Simulation summary

formula & space group & method & computed E$_g$ (direct) [eV] & expt. \\
\hline
PbO & I4/m & HSE06 & 2.653 & PbO (P4/nmm): smallest direct gap = 2.84 eV (300 K, optical absorption) \\